[r2SCAN+rVV10] WTeS on HfSeS: areal binding energy = 15.53 meV/Å², interlayer spacing = 3.344 Å, interface dipole = 0.002 eV
[PET-MAD-S 1.6+D3(BJ) (machine-learned potential)] HfSSe9Zr4 [Cm]: formation energy from the elements = -1.6 eV per atom
[r²SCAN] C15 Co2Y: interband ε2 at 3 eV = 15, interband ε2 at 5 eV = 7.6
[r²SCAN] O7P2PbTl2 [R32]: E above hull = 49 meV per atom, cohesive energy = 4.71 eV per atom, density ρ = 6.45 g cm⁻³, ΔHf (incl. SOC) = -1.846 eV per atom
[r²SCAN] MgO3Ti perovskite [Pnma]: Ti–O nearest-neighbor distance = 1.94 Å, Mg–O nearest-neighbor distance = 2.04 Å
[r2SCAN+U] Na2Ni(SO4)2·4H2O [P21/c]: DOS effective mass md* of the conduction band = 24 m₀, Nc at room temperature = 3e+21 cm⁻³, separation between the lowest conduction band and the next one of the same spin = 0.00 eV, separation between Ec↑ and Ec↓ = 0.94 eV, hole effective mass = 15 m₀, m*_DOS,h = 9.3 m₀
[r²SCAN] Cu3Nb2O8 [P-1] (remark: not the ground state): theoretical band gap Eg = 0.7 eV; vs experiment: Cu3Nb2O8 (P-1): band gap 2.5 eV (film, 145 nm, 295 K, UV-vis absorption edge)
[HSE06 with spin–orbit coupling] PdSiTi [Pnma]: ni at room temperature = 1.5e+20 cm⁻³, ni at 600 K = 2.5e+20 cm⁻³, ni at 900 K = 4.1e+20 cm⁻³
[HSEsol] As5Ga6InSb2 [Imm2]: theoretical lowest direct bandgap = 0.579 eV
[r2SCAN+rVV10] BiLa3Rb4S8 [R-3m]: electron occupation of the 4p subshell per rubidium atom = 6.0, occupied Rb 4p band center relative to the valence band maximum = -9.96 eV, electron occupation of the 5d subshell per lanthanum atom = 1.7, electron occupation of the 4f subshell per lanthanum atom = 0.2, occupied La 4f band center relative to the valence band maximum = -0.70 eV, electron occupation of the 6s subshell per bismuth atom = 2.0
[r2SCAN+rVV10] Br9Cs3Nb2 [P63/mmc]: principal component of the electric field gradient at the niobium site = -9.84 ×10²¹ V/m², EFG asymmetry parameter η at the Nb site = 0.01, Nb NQCC (absolute value) = 76.1 MHz, highest Nb NQR frequency = 12.7 MHz
[r2SCAN+U] AgCo2F6 [P-1]: E above hull = 38 meV per atom, density ρ = 4.91 g cm⁻³